Simulation summary

According to r2SCAN, Al3Pd2Zn [P4/mmm] has an absorption of a small sphere in water (400 to 700 nm) of 12 μm²/μm³ and an absorption of a small sphere in water (700 to 1350 nm) of 3.3 μm²/μm³.
At the HSE06 level, Te_Sb in stibnite (S3Sb2) (Wyck. 4c, x/a = 0.03, y/b = 0.25, z/c = 0.17) shows a transition level above valence band (+1/-1) of 1.07 eV and a transition level below conduction band (+1/-1) of 0.76 eV.
According to r2SCAN+U, Ba2CoO6Ta [Immm] has an electrons per atom (filled shells, Ba 5p) of 5.9, a band centre from the valence band top (filled shells, Ba 5p) of -10.12 eV, an electrons per atom (filled shells, Co 3d) of 6.8, a band centre from the valence band top (filled shells, Co 3d) of -4.74 eV, an electrons per atom (filled shells, Ta 5d) of 2.5 and a band centre from the valence band top (filled shells, Ta 5d) of -3.31 eV.
At the r2SCAN+rVV10 with HSE06 band edges level, N_S in AsS2 [P2_1] (2a (0.32, 0.51, 0.98)) shows a transition level above valence band (0/-1) of 0.86 eV and a transition level below conduction band (0/-1) of 1.19 eV.
According to r2SCAN, glassy Co–Cr–B (74 at.% Co, 5 at.% Cr and 21 at.% B) (remark: a learned potential made the glass) has a harmonic heat capacity (500 K) of 0.486 J/(g K) and a harmonic heat capacity (600 K) of 0.494 J/(g K).
At the r2SCAN level, KO5TeV [P2_1/c] shows a field gradient Vzz (K) of 1.64 ×10²¹ V/m², a field gradient's asymmetry (K) of 0.24, a quadrupole coupling size (K) of 2.39 MHz, a highest NQR line (K) of 1.21 MHz, a field gradient Vzz (V) of 3.31 ×10²¹ V/m² and a field gradient's asymmetry (V) of 1.
At the r2SCAN level, Ca3Ag2Al7 [R-3m] shows a percent change of axes for 1 percent of volume (a) of 0.36 and a percent change of axes for 1 percent of volume (c) of 0.28.
According to the study of a defect (r2SCAN, against HSE06's band edges), P_i in Nb8O14Sr [Pbam] has a defect's formation energy in mid-gap, under the growth that favours it of 4.45 eV and an interstitial's formation energy in mid-gap, from its element of 3.24 eV.
According to r2SCAN, A15 Mo3Ge [Pm-3n] has a mean linear thermal expansion at 300 K of 6.4 ppm/K, a mean linear thermal expansion from 300 to 1000 K of 6.8 ppm/K, a fully quasi harmonic thermal expansion at 300 K of 6.6 ppm/K, a mean Gruneisen parameter at 300 K of 1.86, a thermal pressure at 300 K of 4.8 MPa/K and a zero point swelling of 0.30 % of volume.
At the r2SCAN+U level, the (103) facet of K2NiF4-type La2NiO4 (outermost layer half a layer of O, subsurface O and La, from the bulk band edges) shows a surface ionization energy of 4.7 eV.
At the r2SCAN level, Fe3Ge3Sc2Zr [Pnma] shows a density of 6.41 g/cm³, an energy above competing phases of 9 meV/atom, a cohesive energy of 4.97 eV/atom and a states at Fermi level of 0.49 per eV per atom.
At the r2SCANh level, Ga4GePb4S12 [P-42_1c] (with r2SCAN cell and atomic positions) shows a calculated band gap of 3.2 eV. Experimentally, Ga4GePb4S12 (P-421c) has a band gap of 2.35 eV (optical spectrum).